Computed values

## AlIn2N4Sc [R-3m]
PBEsol results
remark: without LO-TO splitting
top zone-centre optical mode: 633 cm^-1

## SiTaZr [I4/mmm], [001]–[100] shear strain: +1.5%
PBEsol results
remark: without LO-TO splitting
top zone-centre optical mode: 355 cm^-1

## C2CdGeTi4 [P-6m2]
SevenNet-l3i5 (machine-learned potential) results
remark: without LO-TO splitting
top zone-centre optical mode: 555 cm^-1

## CS2 [P42/mnm], at 2 GPa
r2SCAN+D3(BJ) results
remark: without LO-TO splitting
top zone-centre optical mode: 1543 cm^-1
expt.: CS2 (Cmce) at ambient pressure: highest zone-centre phonon 1530 cm⁻¹ (ATR infrared)

## F6NiZn [R-3]
r2SCAN+U results
remark: without LO-TO splitting
top zone-centre optical mode: 627 cm^-1

## B6Cr2Sc [P6/mmm]
SevenNet-l3i5 (machine-learned potential) results
remark: without LO-TO splitting
top zone-centre optical mode: 971 cm^-1

## Co5NiPt4 [Pmmm]
PBEsol results
remark: without LO-TO splitting
top zone-centre optical mode: 266 cm^-1

## HRhS2 [Pmn21], (010) in-plane biaxial strain of -2%
rVV10 results
remark: without LO-TO splitting
top zone-centre optical mode: 2493 cm^-1

## KNdGeS4 [P21]
r2SCAN+rVV10 results
remark: without LO-TO splitting
top zone-centre optical mode: 423 cm^-1

## Ag4MgSn [F-43m], in the MgCu4Sn lattice
HSE06 results
remark: without LO-TO splitting
top zone-centre optical mode: 443 cm^-1

## CGe2Si3 [I-4m2]
MACE-MPA-0 (machine-learned potential) results
remark: doubtful: it relaxed to a cell whose proportions differ from the given one's by over 8%; without LO-TO splitting
top zone-centre optical mode: 544 cm^-1

## Sn2SiGe5 [Cm], +3% biaxial strain in the (001) plane, other dimensions held
r²SCAN results
remark: without LO-TO splitting
top zone-centre optical mode: 351 cm^-1